Simulation summary

formula	symmetry	system	method	remark	volume [A^3/atom]	lab value
Sr3CaRuN4	P1	-	DFT-PBEsol	-	17.3	-
Ba2Mg4AlGe3	P-4m2	-	DFT (r2SCAN)	-	25.1	-
SrNb3O8	Amm2	-	DFT (r2SCAN)	-	13.6	-
YRu	P63/mmc	-	optPBE-vdW	-	23.2	-
Ti5TaC5	C2/m	-	DFT (r2SCAN)	-	11.2	-
CsCaBiBr6	P-31c	-	DFT (r2SCAN)	-	43.3	-
C18H14N8	P21/c	-	r2SCAN+rVV10	-	9.7	-
Zn4AlGaO7	P63/mmc	-	CHGNet 0.3.0+D3(BJ) (machine-learned potential)	-	11.2	-
AgPbBr3	Pm	-1.2% biaxial strain in the (001) plane	DFT (r2SCAN)	doubtful: two programs disagree under PBEsol	36.6	-
C14H18Br2At2N2	P-1	-	hybrid DFT (HSE06)	-	15.3	-
Cs2NiAs2	Cmcm	-	DFT (r2SCAN)	-	36.3	-
NaVSe2F2	P21	-	DFT (r2SCAN)	-	19.8	-
Sc3Ru2Au	Cmmm	-	PET-OMat-S (machine-learned potential)	-	17.5	-
C6H6N2O2Te	P-1	-2% biaxial strain in the (001) plane	r2SCAN+D3(BJ)	-	11.2	-
La4SbTe3	I4/mmm	-	r2SCAN+rVV10	-	34.0	-
In2Ga2N3As	Pmm2	biaxially strained by +2.4% in the (010) plane	GFN1-xTB (tight binding)	-	17.5	-
Mg2VO3	P-3m1	-	r2SCANh	-	9.4	-
Ba2FeV2O9	P21/m	-	r2SCAN+U	-	14.9	-
FrCl	Fm-3m	-	r2SCAN+rVV10	-	44.2	-
Cs2CO3	P21/c	-	r2SCAN+D4	-	20.9	volume 21.21 Å³/atom (diffraction)
TaFeNiPt	Pmmm	-	DFT (r2SCAN)	-	13.6	-
LaIrInGa4	P4/mmm	-	DFT (r2SCAN)	-	20.3	-
Ca3La2Si4	P21/c	-	DFT (r2SCAN)	-	26.2	-
HfTiMoPd	P4mm	+1.2% biaxial strain in the (001) plane	PET-OMat-S (machine-learned potential)	-	17.3	-